Calculated properties

Mo2Zr2C3 in C2/m | r²SCAN | ħω_p 4.0 eV | rms Fermi velocity 0.44 ×10⁶ m/s | N_↑(E_F) + N_↓(E_F) 0.42 per eV per atom | electron-phonon coupling parameter λ_ep 0.50 | transport EPC parameter 0.50 | median phonon energy weighted by α_tr²F(ω)/ω 25 meV
AlMgYGe2 in P3m1 | r²SCAN | ħω_p 1.7 eV | rms Fermi velocity 0.39 ×10⁶ m/s | N_↑(E_F) + N_↓(E_F) 0.16 per eV per atom | electron-phonon coupling parameter λ_ep 0.18 | transport EPC parameter 0.21 | median phonon energy weighted by α_tr²F(ω)/ω 18 meV
Sn3La6O2 in I4/mmm | r²SCAN | ħω_p 2.2 eV | rms Fermi velocity 0.32 ×10⁶ m/s | N_↑(E_F) + N_↓(E_F) 0.52 per eV per atom | electron-phonon coupling parameter λ_ep 0.39 | transport EPC parameter 0.39 | median phonon energy weighted by α_tr²F(ω)/ω 12 meV
Nb15Hf in Pm-3m | PBEsol + spin-orbit coupling | ħω_p 7.3 eV | rms Fermi velocity 0.50 ×10⁶ m/s | logarithmic average phonon frequency ω_log 12 meV | Allen–Dynes root-mean-square phonon frequency ω_2 16 meV | EPC constant λ × second moment of the phonon energy ⟨ω²⟩ 350 meV² | λ-weighted median phonon energy 15 meV
Sc2SiTe in R-3m | r²SCAN | ħω_p 2.4 eV | rms Fermi velocity 0.58 ×10⁶ m/s | logarithmic average phonon frequency ω_log 22 meV | Allen–Dynes root-mean-square phonon frequency ω_2 28 meV | EPC constant λ × second moment of the phonon energy ⟨ω²⟩ 84 meV² | λ-weighted median phonon energy 28 meV
CaAu4Cd2 in I4/mmm | r²SCAN | ħω_p 5.6 eV | rms Fermi velocity 0.92 ×10⁶ m/s | N_↑(E_F) + N_↓(E_F) 0.29 per eV per atom | electron-phonon coupling parameter λ_ep 0.35 | transport EPC parameter 0.36 | median phonon energy weighted by α_tr²F(ω)/ω 7.1 meV
PtSrAs in P63/mmc | PBEsol + spin-orbit coupling | ω_p (E ∥ a) 5.6 eV | c-axis plasma frequency 1.1 eV
CaCu5-type Cu5Y in P6/mmm | r²SCAN | ω_p (E ∥ a) 4.9 eV | c-axis plasma frequency 7.9 eV
GaRh4La2Ge3 in P-4m2 | r²SCAN | ħω_p 3.7 eV | rms Fermi velocity 0.40 ×10⁶ m/s | N_↑(E_F) + N_↓(E_F) 0.63 per eV per atom | electron-phonon coupling parameter λ_ep 0.85 | transport EPC parameter 0.90 | median phonon energy weighted by α_tr²F(ω)/ω 8.7 meV
AlPd2Y in P63/mmc | r²SCAN | ħω_p 5.2 eV | rms Fermi velocity 0.57 ×10⁶ m/s | N_↑(E_F) + N_↓(E_F) 0.60 per eV per atom | electron-phonon coupling parameter λ_ep 0.38 | transport EPC parameter 0.40 | median phonon energy weighted by α_tr²F(ω)/ω 15 meV
Ti4CN3 in Pm-3m | r²SCAN | ħω_p 6.5 eV | rms Fermi velocity 0.66 ×10⁶ m/s | N_↑(E_F) + N_↓(E_F) 0.36 per eV per atom | electron-phonon coupling parameter λ_ep 0.58 | transport EPC parameter 0.79 | median phonon energy weighted by α_tr²F(ω)/ω 31 meV
W3Ti in P4/mmm | r²SCAN | ħω_p 7.2 eV | rms Fermi velocity 0.60 ×10⁶ m/s | N_↑(E_F) + N_↓(E_F) 0.85 per eV per atom | electron-phonon coupling parameter λ_ep 0.48 | transport EPC parameter 0.45 | median phonon energy weighted by α_tr²F(ω)/ω 19 meV
Fe4LuB in P6/mmm | GGA-PBEsol | ħω_p (majority spin) 2.9 eV | majority-spin density of states at the Fermi level 0.34 per eV per atom | e–ph coupling parameter λ_maj of majority-spin electrons 0.32 | majority-spin transport electron-phonon coupling constant 0.32 | minority-spin plasma energy 1.9 eV | minority-spin density of states at the Fermi level 0.50 per eV per atom
CuTi3O in Cmcm | r²SCAN | ħω_p 2.9 eV | rms Fermi velocity 0.23 ×10⁶ m/s | logarithmic average phonon frequency ω_log 17 meV | Allen–Dynes root-mean-square phonon frequency ω_2 24 meV | EPC constant λ × second moment of the phonon energy ⟨ω²⟩ 330 meV² | λ-weighted median phonon energy 20 meV
1T-PtTe2 | r²SCAN | ħω_p 3.5 eV | rms Fermi velocity 0.58 ×10⁶ m/s | logarithmic average phonon frequency ω_log 11 meV | Allen–Dynes root-mean-square phonon frequency ω_2 14 meV | EPC constant λ × second moment of the phonon energy ⟨ω²⟩ 64 meV² | λ-weighted median phonon energy 14 meV; vs experiment: plasma energy 3.43 eV (in the basal plane, 10 K, Drude-Lorentz fit to infrared conductivity)
TiZrN2 in R-3m | r²SCAN | ħω_p 7.5 eV | rms Fermi velocity 0.77 ×10⁶ m/s | N_↑(E_F) + N_↓(E_F) 0.39 per eV per atom | electron-phonon coupling parameter λ_ep 0.82 | transport EPC parameter 1.08 | median phonon energy weighted by α_tr²F(ω)/ω 26 meV
SnTi2C MAX phase in P63/mmc | PBEsol + spin-orbit coupling | ω_p (E ∥ a) 5.0 eV | c-axis plasma frequency 3.2 eV
Pd3B in Pnma | r²SCAN | ħω_p 4.5 eV | rms Fermi velocity 0.53 ×10⁶ m/s | N_↑(E_F) + N_↓(E_F) 0.35 per eV per atom | electron-phonon coupling parameter λ_ep 0.28 | transport EPC parameter 0.27 | median phonon energy weighted by α_tr²F(ω)/ω 15 meV
SrAu2Si2 in I4/mmm | r²SCAN | ħω_p 5.7 eV | rms Fermi velocity 0.91 ×10⁶ m/s | N_↑(E_F) + N_↓(E_F) 0.30 per eV per atom | electron-phonon coupling parameter λ_ep 0.48 | transport EPC parameter 0.48 | median phonon energy weighted by α_tr²F(ω)/ω 7.8 meV
SnGaSr in P63/mmc | PBEsol + spin-orbit coupling | ħω_p 2.0 eV | rms Fermi velocity 0.49 ×10⁶ m/s | N_↑(E_F) + N_↓(E_F) 0.18 per eV per atom | electron-phonon coupling parameter λ_ep 0.19 | transport EPC parameter 0.20 | median phonon energy weighted by α_tr²F(ω)/ω 12 meV
CuNiHfSi2 in I-4m2 | r²SCAN | ħω_p 4.4 eV | rms Fermi velocity 0.64 ×10⁶ m/s | logarithmic average phonon frequency ω_log 20 meV | Allen–Dynes root-mean-square phonon frequency ω_2 27 meV | EPC constant λ × second moment of the phonon energy ⟨ω²⟩ 140 meV² | λ-weighted median phonon energy 17 meV
Ca2CoAl4Ge2 in I4/mmm | r²SCAN | ħω_p 3.0 eV | rms Fermi velocity 0.52 ×10⁶ m/s | N_↑(E_F) + N_↓(E_F) 0.24 per eV per atom | electron-phonon coupling parameter λ_ep 0.26 | transport EPC parameter 0.28 | median phonon energy weighted by α_tr²F(ω)/ω 26 meV
MnAu8 in I4/mmm | GGA-PBEsol | ħω_p for each spin channel 3.7 eV | N(E_F) per spin 0.21 per eV per atom | λ_ep in each spin channel 0.31 | spin-resolved λ_tr (either spin channel) 0.31
NbTi4C4 in I4/m | r²SCAN | ħω_p 3.7 eV | rms Fermi velocity 0.37 ×10⁶ m/s | logarithmic average phonon frequency ω_log 34 meV | Allen–Dynes root-mean-square phonon frequency ω_2 48 meV | EPC constant λ × second moment of the phonon energy ⟨ω²⟩ 1100 meV² | λ-weighted median phonon energy 36 meV
Ti2SbP in P63/mmc | r²SCAN | ħω_p 2.3 eV | rms Fermi velocity 0.33 ×10⁶ m/s | N_↑(E_F) + N_↓(E_F) 0.32 per eV per atom | electron-phonon coupling parameter λ_ep 0.14 | transport EPC parameter 0.15 | median phonon energy weighted by α_tr²F(ω)/ω 28 meV
HgPdLa in P-62m | PBEsol + spin-orbit coupling | ħω_p 3.2 eV | rms Fermi velocity 0.36 ×10⁶ m/s | N_↑(E_F) + N_↓(E_F) 0.71 per eV per atom | electron-phonon coupling parameter λ_ep 0.46 | transport EPC parameter 0.46 | median phonon energy weighted by α_tr²F(ω)/ω 9.6 meV
Ti5Ge3 in P63/mcm | r²SCAN | ħω_p 2.4 eV | rms Fermi velocity 0.27 ×10⁶ m/s | N_↑(E_F) + N_↓(E_F) 0.49 per eV per atom | electron-phonon coupling parameter λ_ep 0.26 | transport EPC parameter 0.28 | median phonon energy weighted by α_tr²F(ω)/ω 22 meV
Al2Pd4HfY in P-6m2 | r²SCAN | ω_p (E ∥ a) 5.3 eV | c-axis plasma frequency 3.3 eV
Sc2PdCuGa4 in Amm2 | r²SCAN | ω_p (E ∥ a) 2.4 eV | Drude plasma frequency along b 3.8 eV | c-axis plasma frequency 3.7 eV
Sc4PdPt2Zn in R-3m | PBEsol + spin-orbit coupling | ħω_p 3.9 eV | rms Fermi velocity 0.42 ×10⁶ m/s | N_↑(E_F) + N_↓(E_F) 0.59 per eV per atom | electron-phonon coupling parameter λ_ep 0.54 | transport EPC parameter 0.56 | median phonon energy weighted by α_tr²F(ω)/ω 6.6 meV
CoWP2 in P63/mmc | r²SCAN | ħω_p 4.5 eV | rms Fermi velocity 0.46 ×10⁶ m/s | logarithmic average phonon frequency ω_log 23 meV | Allen–Dynes root-mean-square phonon frequency ω_2 29 meV | EPC constant λ × second moment of the phonon energy ⟨ω²⟩ 380 meV² | λ-weighted median phonon energy 20 meV
Pt6Si5 in P21/m | GGA-PBEsol | ħω_p 3.0 eV | rms Fermi velocity 0.65 ×10⁶ m/s | logarithmic average phonon frequency ω_log 9.5 meV | Allen–Dynes root-mean-square phonon frequency ω_2 18 meV | EPC constant λ × second moment of the phonon energy ⟨ω²⟩ 100 meV² | λ-weighted median phonon energy 8.4 meV